## TlCl2 (scheelite type, I41/a, Z = 8)
Experimental results
volume of the unit cell: 753.3 Å³, or 31.39 Å³ per atom

## C6H14O6NCl (P21, Z = 2, 295 K, diffraction)
Experimental results
volume of the unit cell: 528.8 Å³, or 9.44 Å³ per atom

## RaF2 (Fm-3m, Z = 4, diffraction)
Experimental results
volume of the unit cell: 259.8 Å³, or 21.65 Å³ per atom

## LaCuSeO (P4/nmm, Z = 2, diffraction)
Experimental results
volume of the unit cell: 145.5 Å³, or 18.19 Å³ per atom

## NdAuIn (Fe2P type, P-62m, Z = 3)
Experimental results
volume of the unit cell: 212.8 Å³, or 23.64 Å³ per atom

## Ag2MoO4 (spinel type, Fd-3m, 56 atoms per cell)
Experimental results
volume of the unit cell: 807.7 Å³, or 14.42 Å³ per atom

## Cs2Pd(ICl2)2 (I4/mmm, Z = 2)
Experimental results
volume of the unit cell: 596.7 Å³, or 33.15 Å³ per atom

## Na2SrSnS4 (R3c, hexagonal axes, Z = 18, 296 K, diffraction)
Experimental results
volume of the unit cell: 3501 Å³, or 24.32 Å³ per atom

## CeTl5Co2N12O24 (Pn-3, Z = 2, diffraction)
Experimental results
volume of the unit cell: 1188 Å³, or 13.50 Å³ per atom

## Li4UO5 (I4/m, 20 atoms per cell, 298 K, powder neutron diffraction)
Experimental results
volume of the unit cell: 202.2 Å³, or 10.11 Å³ per atom

## B12C3 (R-3m, hexagonal axes, Z = 3)
Experimental results
volume of the unit cell: 329.2 Å³, or 7.31 Å³ per atom

## MoS2 (3R, R3m, hexagonal axes, 9 atoms per cell, single crystal)
Experimental results
volume of the unit cell: 159.2 Å³, or 17.68 Å³ per atom

## La2CuO4 (tetragonal, I4/mmm, Z = 2, tetragonal approximation of orthorhombic structure)
Experimental results
volume of the unit cell: 191.3 Å³, or 13.66 Å³ per atom

## TiO2 (I41/amd, Z = 4, diffraction)
Experimental results
volume of the unit cell: 136.3 Å³, or 11.36 Å³ per atom

## GaMo4Se8 (F-43m, Z = 4, 65 K, diffraction)
Experimental results
volume of the unit cell: 1050 Å³, or 20.20 Å³ per atom

## BaO (face-centred cubic, Fm-3m, Z = 4)
Experimental results
volume of the unit cell: 168.5 Å³, or 21.06 Å³ per atom

## Li8Sm7Ge10 (Cmmm, 50 atoms per cell, 200 K, diffraction)
Experimental results
volume of the unit cell: 983.8 Å³, or 19.68 Å³ per atom

## CdSe (zincblende, F-43m, 8 atoms per cell, 298 K)
Experimental results
volume of the unit cell: 220.3 Å³, or 27.54 Å³ per atom

## TiB2 (AlB2 type, P6/mmm, Z = 1)
Experimental results
volume of the unit cell: 25.61 Å³, or 8.54 Å³ per atom

## Sr2SnSe3F2 (Pnma, 32 atoms per cell, diffraction)
Experimental results
volume of the unit cell: 725.4 Å³, or 22.67 Å³ per atom

## C7H7Cl2CuN7 (P-1, 48 atoms per cell, 173 K, diffraction)
Experimental results
volume of the unit cell: 595.1 Å³, or 12.40 Å³ per atom

## Cs4PbI6 (trigonal zero-dimensional halide, R-3c, hexagonal axes, 66 atoms per cell, powder, 298 K, hexagonal setting, synchrotron XRD)
Experimental results
volume of the unit cell: 3365 Å³, or 50.99 Å³ per atom

## ThNiAsN (P4/nmm, Z = 2)
Experimental results
volume of the unit cell: 133 Å³, or 16.63 Å³ per atom

## NaH (cubic rock salt, Fm-3m, 8 atoms per cell, 300 K, synchrotron powder X-ray diffraction)
Experimental results
volume of the unit cell: 116.4 Å³, or 14.55 Å³ per atom

## C6H7ON3 (C2/c, Z = 8, 293 K, diffraction)
Experimental results
volume of the unit cell: 1298 Å³, or 9.54 Å³ per atom

## KZnF3 (Pm-3m, Z = 1)
Experimental results
volume of the unit cell: 66.68 Å³, or 13.34 Å³ per atom

## Zn2Mo3O8 (P63mc, 26 atoms per cell, 293 K, diffraction)
Experimental results
volume of the unit cell: 286.8 Å³, or 11.03 Å³ per atom

## Mn6Ni16Si7 (Mg6Cu16Si7-type cubic G-phase, Fm-3m, 116 atoms per cell, 100 K, neutron powder diffraction)
Experimental results
volume of the unit cell: 1376 Å³, or 11.87 Å³ per atom

## TaCr2 (MgCu2 type (C15), Fd-3m, 24 atoms per cell, low-temperature form, X-ray diffraction)
Experimental results
volume of the unit cell: 337.3 Å³, or 14.05 Å³ per atom

## RbCrF3 (tetragonal distorted perovskite, I4/mcm, 20 atoms per cell)
Experimental results
volume of the unit cell: 305.8 Å³, or 15.29 Å³ per atom

## ZnIn2Se4 (defect chalcopyrite, I-4, 14 atoms per cell, 298 K)
Experimental results
volume of the unit cell: 372.5 Å³, or 26.60 Å³ per atom

## Cu2O(SeO3) (form I, P213, Z = 8)
Experimental results
volume of the unit cell: 710.9 Å³, or 12.70 Å³ per atom